Computed values

InSb3S6 [P21/m] by r2SCAN + spin-orbit coupling (remark: The undoped crystal's own electrons and holes change the coefficient by 10 μV/K or more up to 10¹⁸ per cm³ at 900 K, and the second set's often at heavier doping and lower temperature too. Those values hang on the gap, and on giving electrons and holes the same relaxation time. r2SCAN usually makes a gap too narrow. HSE06 gives these bands a gap of 1.73 eV) -> intrinsic conductivity per unit relaxation time (σ/τ) at T = 900 K 0.0039 ×10¹⁸ per Ω m s
monoclinic perovskite BiMnO<sub>3</sub> [C2/c], at 300 K by r2SCAN+U -> a-axis phonon thermal conductivity κ<sub>ph</sub> 2.5 W/(m·K), LTC along the b-axis 2.3 W/(m·K), lattice thermal conductivity along the c axis 2.2 W/(m·K)
ternary skutterudite Rh2Ge3Se3 [R-3], P on Se's site, site 18f at 0.02 0.19 0.33 by hybrid DFT (HSE06) -> (0/−1) acceptor level above the valence band 0.00 eV, (0/−1) acceptor level below the conduction band 0.97 eV
C10H16FeN6O2 [Cc] by r2SCAN+rVV10 -> conduction-band density-of-states effective mass 8.9 mₑ, effective density of states in the conduction band at 300 K 6.7e+20 per cm³, spacing of the two lowest CBs 0.00 eV, hole effective mass m<sub>p</sub>* 15 mₑ, hole density-of-states effective mass 7.8 mₑ, N<sub>V</sub> (300 K) 5.4e+20 per cm³
cubic CoAl(100)/cubic LaP(100) Schottky contact by r2SCAN+rVV10 with HSE06 band edges (remark: this method failed a lab check: a barrier's change between two metals on one substrate) -> n-SBH -0.336 eV, p-SBH 0.410 eV
Ti-Ir-Au compound Ti<sub>2</sub>Ir<sub>2</sub>Au [P4/mbm] by DFT (r2SCAN) -> density of states at the Fermi energy including spin-orbit interaction 0.48 per eV per atom
CrSiF<sub>6</sub> [P-1] by r2SCAN+U -> stiffness coefficient c<sub>44</sub> 37.7 GPa, stiffness coefficient c<sub>55</sub> 48.4 GPa, stiffness coefficient c<sub>66</sub> 28.9 GPa, stiffness coefficient c<sub>14</sub> 16.8 GPa, stiffness coefficient c<sub>15</sub> -9.9 GPa, stiffness coefficient c<sub>16</sub> 3.7 GPa
CaIrAl4 [Pmma] by DFT (r2SCAN) -> mean interband ε″ (800–2500 nm) 13
silicon-nitrogen-oxygen glass (36.4 at.% Si, 18.2 at.% N and 45.5 at.% O), F at an interstitial site, mean over sites by hybrid DFT (HSE06) (remark: this method failed its lab check in oxides; a learned potential made the glass; HSE06 spreads holes too much in silica; the carrier often lies away from the defect) -> (0/−1) acceptor level above the valence band 1.36 eV, (0/−1) acceptor level below the conduction band 4.09 eV
Bi3ScS6 [P21/m], electrons by HSE06 + spin-orbit coupling -> Seebeck coefficient α for a doping density of 1e+18/cm³ at 300 K -455 μV K⁻¹, Seebeck coefficient α for a doping density of 1e+19/cm³ at 300 K -264 μV K⁻¹, Seebeck coefficient α for a doping density of 1e+20/cm³ at 300 K -114 μV K⁻¹
cesium manganese chromium fluoride (Cs<sub>2</sub>MnCr<sub>3</sub>F<sub>12</sub>) [R-3m] by r2SCAN+U -> magnetization 0.20 T, electron spin polarisation at ε<sub>F</sub> 100 %
potassium copper sulfide (KCu<sub>4</sub>S<sub>3</sub>) [P4/mmm], +2% biaxial strain in the (001) plane, other dimensions held by DFT (r2SCAN) -> mean density of states in a window of roughly ±0.2 eV centred on E<sub>F</sub> 0.522 states/eV per atom
platinum lead silicide (Pt<sub>5</sub>PbSi) [P4/mmm], neutral missing Pt atom (11-fold site), 28-atom cell, from the pure elements by r2SCAN+rVV10 -> formation energy 1.24 eV
molybdenum sulfide (MoS<sub>2</sub>) [P-6m2], holes by r2SCAN + spin-orbit coupling -> Seebeck coefficient α for a doping density of 1e+18/cm³ at 600 K 588 μV K⁻¹, Seebeck coefficient α for a doping density of 1e+19/cm³ at 600 K 391 μV K⁻¹, Seebeck coefficient α for a doping density of 1e+20/cm³ at 600 K 201 μV K⁻¹, Seebeck coefficient α for a doping density of 1e+21/cm³ at 600 K 76 μV K⁻¹
lanthanum nickel antimonide (LaNi<sub>2</sub>Sb<sub>2</sub>) [C2/m] by DFT (r2SCAN) -> density of states at the Fermi energy including spin-orbit interaction 0.45 per eV per atom
magnesium zinc oxide (Mg<sub>5</sub>ZnO<sub>6</sub>) [C2/m] by r2SCAN+U -> κ<sub>L</sub> along a at 300 K (BTE, r2SCAN+U) 18.86 W/(m·K), b-axis lattice thermal conductivity κ<sub>l</sub> at T = 300 K from Boltzmann transport theory at the r²SCAN+U level 17.76 W/(m·K), lattice thermal conductivity along the c axis at 300 K (BTE, r2SCAN+U) 18.48 W/(m·K), maximum directional κ<sub>L</sub> at 300 K from the r2SCAN+U phonon Boltzmann transport equation 19.31 W/(m·K), Λ<sub>50</sub> (r2SCAN+U phonon BTE, 300 K) 75.3 nm, orientation-averaged κ<sub>ph</sub> at 300 K with all elements monoisotopic (Boltzmann transport, r2SCAN with a Hubbard U correction) 18.89 W/(m·K)
HfZr<sub>2</sub>S<sub>3</sub>Se<sub>3</sub> [Cm] by r2SCAN+D3(BJ) -> E<sub>f</sub> -1.72 eV atom⁻¹
barium platinum rhodium oxide (Ba<sub>2</sub>Pt<sub>3</sub>RhO<sub>12</sub>) [R-3m] by DFT (r2SCAN) -> calculated E<sub>gap</sub> 0.00 eV
TaFeSi [Pnma], (100) surface, 12.2 Å film by DFT (PBEsol) -> mean density of states in a window of roughly ±0.2 eV centred on E<sub>F</sub> 0.804 states/eV per atom, spin polarization near the Fermi level -8.56 %, largest local spin magnetic moment μ<sub>spin</sub> 1.143 Bohr magnetons
RuRh2Ga3 [P4/mmm] by MACE-MPA-0 (machine-learned potential) -> elastic tensor component C<sub>44</sub> 77.86 GPa, Hill-averaged Poisson ratio 0.319, aggregate compressional wave velocity V<sub>P</sub> 5.368 km/s, transverse sound velocity v<sub>t</sub> of the polycrystalline aggregate 2.770 km/s, Debye temperature from elastic wave velocities 383.4 K
type III KGdP<sub>4</sub>O<sub>12</sub> by DFT (r2SCAN) -> stiffness coefficient c<sub>44</sub> 30.6 GPa, stiffness coefficient c<sub>55</sub> 52.8 GPa, stiffness coefficient c<sub>66</sub> 42.1 GPa, stiffness coefficient c<sub>15</sub> -7.9 GPa, stiffness coefficient c<sub>25</sub> -12.5 GPa, stiffness coefficient c<sub>35</sub> 1.7 GPa
Ni3B [Cmcm] by DFT (r2SCAN) -> frequency of the highest phonon mode 668 cm^-1, average phonon wavenumber 280 cm^-1, Θ<sub>D</sub> from the first moment of the phonon DOS 537 K, maximum phonon gap width Δω<sub>max</sub> 116 cm^-1, phonon zero-point energy E<sub>ZP</sub> 52.1 meV per atom, gravimetric heat capacity at constant volume (298 K) 0.450 J g⁻¹ K⁻¹
marcasite-type RuAs2 [Pnnm], at 300 K by DFT (r2SCAN) -> lattice component of thermal conductivity (κ<sub>l</sub>) 35 W/(m·K), monoisotopic lattice thermal conductivity 38 W/(m·K), κ<sub>L</sub> at 100 nm grain size 20 W/(m·K), phonon thermal diffusivity D<sub>ph</sub> 15 mm²/s, C<sub>V</sub> 2.25 MJ/(m³ K), anharmonic linewidth/frequency (heat-capacity-weighted, %) 0.26 [experimental value: thermal conductivity = 16 W/(m K) (polycrystal, 295 K, laser flash)]
Ta2FeCoPt4 [Cmmm] by DFT (PBEsol) -> softest optical mode frequency at q = 0 (negative if unstable) 76.92 cm^-1
BiKP2S6(001) slab [P21, No. 4], a half-occupied layer of K termination above S, from the bulk band edges by hybrid DFT (HSE06) -> surface ionisation energy 5.38 eV
zirconium aluminum germanide (ZrAl<sub>2</sub>Ge) [I4/mmm], (101) slab by DFT (r2SCAN) -> vacuum work function 4.28 eV
C<sub>5</sub>H<sub>13</sub>Cl<sub>3</sub>N<sub>2</sub>Zn [P2<sub>1</sub>] by r2SCAN+rVV10 -> stiffness coefficient c<sub>11</sub> 19.1 GPa, stiffness coefficient c<sub>12</sub> 5.6 GPa, stiffness coefficient c<sub>13</sub> 13.1 GPa, stiffness coefficient c<sub>22</sub> 35.2 GPa, stiffness coefficient c<sub>23</sub> 12.2 GPa, stiffness coefficient c<sub>33</sub> 27.9 GPa
Ni(001) on Ta-ended TaN(0001) (tungsten carbide structure) by r2SCAN+rVV10 -> work of separation 6.25 J m⁻², adhesion energy W<sub>ad</sub> (capped at twice the metal's surface energy) 5.83 J m⁻², contact angle (CA) 0 deg, equilibrium interfacial distance d<sub>0</sub> 2.06 Å
SrMn(PO<sub>4</sub>)<sub>2</sub> [P-3] by r2SCAN+U -> energy above the ground-state hull 16 meV per atom, density 3.90 g/cm³
barium gadolinium silver selenide (BaGdAgSe<sub>3</sub>) [Cmcm] by r2SCAN+rVV10 -> energy above the ground-state hull 0.0 meV per atom, cohesion energy 4.77 eV atom⁻¹, density 6.56 g/cm³
barium magnesium fluoride (BaMgF<sub>4</sub>) [Cmc2<sub>1</sub>], Li substituting for Mg by r2SCAN with HSE06 band edges -> ZPL (e⁻ capture at q = 0) 7.82 eV, Franck–Condon shift for electron capture at charge 0 2.74 eV, mean phonon energy ħω for electron capture at q = 0 50 meV, lower bound on the Huang–Rhys factor S for electron capture in charge state 0 55.1, classical activation energy for non-radiative electron capture by a centre of charge 0 2.35 eV, PL peak position for radiative electron capture by the 0 charge state 5.08 eV
film of In(101) on YVO<sub>4</sub>(110) by r2SCAN+rVV10 -> equilibrium interfacial distance d<sub>0</sub> 2.44 Å